DFT results

formula & symmetry & system & functional & remark & result & lab value \\
\hline
SiH4 & I-43m & - & HSE06+BSE & - & binding energy of the lowest direct exciton 1.990 eV; energy of the lowest bright exciton 6.354 eV; refractive index at 589 nm with excitons 1.727 & - \\
LaMgGe & Pnma & - & r2SCAN & - & field gradient Vzz (La) 6.35 ×10²¹ V/m²; field gradient's asymmetry (La) 0.37; quadrupole coupling size (La) 31.6 MHz; highest NQR line (La) 6.68 MHz; field gradient Vzz (Mg) 0.67 ×10²¹ V/m²; field gradient's asymmetry (Mg) 0.58 & - \\
α-Sr3(PO4)2(10-11) surface & - & terminated by a half-occupied layer of Sr over Sr and O & r2SCAN & - & filled surface states above valence top 0.29 eV; tensile surface stress averaged over directions 0.6 N/m & - \\
BaScAgSe3 & P21/m & - & r2SCAN & - & hole mass (harmonic mean over directions) 0.526 m_e & - \\
TiN (001)/Sr-terminated orthorhombic perovskite-structured SrZrO3 (101) interface & - & - & r2SCAN+rVV10 & - & spacing 2.29 Å & - \\
(SiO2)0.467(Bi2O3)0.198(PbO)0.335 glass & - & - & r2SCAN+rVV10 & a learned potential made the glass & harmonic heat capacity (100 K) 0.150 J/(g K); harmonic heat capacity (150 K) 0.200 J/(g K); harmonic heat capacity (200 K) 0.237 J/(g K); harmonic heat capacity (250 K) 0.266 J/(g K); harmonic heat capacity (300 K) 0.289 J/(g K); harmonic heat capacity (400 K) 0.321 J/(g K) & - \\
BiInO3 & Pnma & - & HSE06 & with spin-orbit coupling & energy above competing phases 69 meV/atom & - \\
PrCo2Al & Pmma & - & r2SCAN & 4f levels left out & theoretical band gap 0.00 eV & - \\
Ta3Nb2W4 & C2/m & - & r2SCAN & - & states at Fermi level with spin-orbit coupling 0.75 per eV per atom; cohesive energy with spin-orbit coupling 7.36 eV/atom & - \\
NaNdO2 & R-3m & at p = 9 GPa & HSE06 & - & largest spin moment on one atom 2.825 μB & - \\
AlSbO4 & Cmmm & temperature: 300 & Boltzmann equation in the hybrid HSE06 & - & mean lattice thermal conductivity in HSE06 at 300 K 43.3 W/(m K); lattice thermal conductivity in its worst direction at 300 K by the Boltzmann equation in HSE06 26.15 W/(m K); ratio of the best direction's lattice thermal conductivity to the worst's at 300 K by the Boltzmann equation in HSE06 2.23; mean width of the phonons, as a share of their frequency, at 300 K by the Boltzmann equation in HSE06 0.79 %; share of the lattice thermal conductivity that is tunnelling between modes at 300 K by the Boltzmann equation in HSE06 0.61 % & - \\
ZnBrCl & Cmc21 & - & HSE06 & - & theoretical band gap 4.97 eV & - \\
RbCr(SO4)2 & P-3 & temperature: 600 K & r2SCAN+U & - & median speed (heat carriers along the best direction) 2.4 km/s; median lifetime (heat carriers along the best direction) 0.75 ps & - \\
TaWPd6 & Pmm2 & - & r2SCAN & - & states at the Fermi level 0.54 per eV per atom & - \\
Cs2Hg2GeBr4 & I4/mmm & - & r2SCAN+rVV10 & - & states at Fermi level with spin-orbit coupling 0.003 per eV per atom & - \\
ZnNiAlO4 & C2/c & - & r2SCAN+U & - & highest phonon frequency 730 cm-1; highest longitudinal phonon frequency at gamma 727 cm-1; mean phonon frequency 417 cm-1; Debye temperature of the mean phonon frequency 800 K; widest phonon gap 0 cm-1; zero point energy 77.6 meV/atom & - \\
Ca2CuTeO6 & P21/c & - & r2SCAN & elastically unstable & elastic constant (C11) 207 GPa; elastic constant (C12) 91.2 GPa; elastic constant (C13) 95.2 GPa; elastic constant (C22) 198 GPa; elastic constant (C23) 102 GPa; elastic constant (C33) 290 GPa & - \\
Pa2SeBr8 & C2/m & - & HSE06 & - & theoretical band gap 2.02 eV & - \\
Hf4BC3 & Pm-3m & - & PET-MAD-S 1.6 (machine-learned potential) & - & volume 12.8 Å³ per atom & - \\
Ca(VO)2(PO4)2 & Fdd2 & at 600 K & r2SCAN+U & - & lattice thermal conductivity 2.3 W/(m K); isotopically pure lattice thermal conductivity 2.3 W/(m K); lattice thermal conductivity in 100 nm grains 2.0 W/(m K); lattice thermal diffusivity 0.70 mm²/s; isochoric heat capacity 3.25 MJ/(m³ K); heat capacity weighted anharmonic linewidth percent of frequency 4.9 & - \\
ZnO & F-43m & +1.2% axial strain in the [001] direction & PBEsol & - & lowest optical phonon at the zone centre (negative if imaginary) 380.8 cm⁻¹ & - \\
alpha-Ge3N4 & - & indium-for-germanium substitution & the study of a defect (r2SCAN, against HSE06's band edges, with one trapped carrier's self-interaction removed) & - & defect's formation energy in mid-gap, under the growth that favours it 1.94 eV & - \\
Ca2MgAu7 & P-4m2 & - & r2SCAN & - & colour CIELAB (L*) 80; colour CIELAB (a*) 1; colour CIELAB (b*) 10; colour CIELAB (C*) 10 & - \\
La3SbN & P4/mbm & - & r2SCAN+rVV10 & - & width of hyperbolic range 0.00 eV; mean interband ε2 from 800 to 2500 nm 27 & - \\
HfSi2 (010) [Cmcm]/LaNi2 (100) [Fd-3m] interface & - & - & r2SCAN+rVV10 & - & work of separation 3.96 J/m²; shortest distance across 2.26 Å; contact potential 2.01 eV & - \\
Ti4AlC2Bi & P-6m2 & - & r2SCAN & - & plasma frequency 4.09 eV; rms Fermi velocity 4.97 ×10⁵ m/s; resistivity times mean free path 15.5 ×10⁻¹⁶ Ω m²; lowest plasma frequency 1.91 eV; highest plasma frequency 4.82 eV; resistivity times mean free path along best axis 11.4 ×10⁻¹⁶ Ω m² & - \\
Mg14MnGa & Amm2 & - & r2SCAN & - & magnetisation 0.14 T; spin polarisation at Fermi level -15 % & - \\
Ag2IrF6 & P42/mnm & - & r2SCAN & - & energy above hull 0.0 meV/atom; cohesive energy 3.50 eV/atom; density 6.15 g/cm³; formation energy with spin-orbit coupling -1.513 eV/atom & - \\
Cd3ZnO4 & Cmmm & electrons & r2SCAN with spin–orbit coupling & The undoped crystal's own electrons and holes change the coefficient by 10 μV/K or more up to 10¹⁸ per cm³ at 300 K, up to 10¹⁹ at 600 K and up to 10¹⁹ at 900 K, and the second set's often at heavier doping and lower temperature too. Those values hang on the gap, and on giving electrons and holes the same relaxation time. r2SCAN usually makes a gap too narrow. HSE06 gives these bands a gap of 0.92 eV & Seebeck coefficient at 600 K (doping 1e+18 per cm³) -54 μV/K; Seebeck coefficient at 600 K (doping 1e+19 per cm³) -91 μV/K; Seebeck coefficient at 600 K (doping 1e+20 per cm³) -53 μV/K & - \\
skippenite (Bi2TeSe2) & - & - & r2SCAN+rVV10 & - & theoretical band gap 0.99 eV & Bi2TeSe2 (alloy, R-3m): band gap 0.25 eV (ARPES at 10-80 K) \\
HfNbO4 & P21/c & - & r2SCAN & - & density 7.55 g/cm³; energy above competing phases 90 meV/atom; cohesive energy 7.24 eV/atom; states at Fermi level 0.13 per eV per atom & - \\
Ga2AlAs3 & R3 & - & PBE0-1/3 & - & theoretical widest gap near the Fermi level 2.823 eV; theoretical gap between filled and empty levels 2.823 eV & - \\